SrAuAs (space group P63/mmc, #194) by DFT-PBEsol => calculated energy gap 0.00 eV
MoGaO4 (space group I41md, #109) by DFT-r2SCAN => calculated energy gap 0.78 eV
Hg2SO3F4 (space group P21/c, #14) by HSE06+D3 => calculated energy gap 3.19 eV
ordered MoS1.5Se0.5 (space group Pmc21, #26), sheet, thickness of 2 layers by rVV10 => calculated energy gap 0.91 eV [experiment: MoS1.5Se0.5 (alloy, P63/mmc): optical gap 1.79 eV (1 layer, photoluminescence)]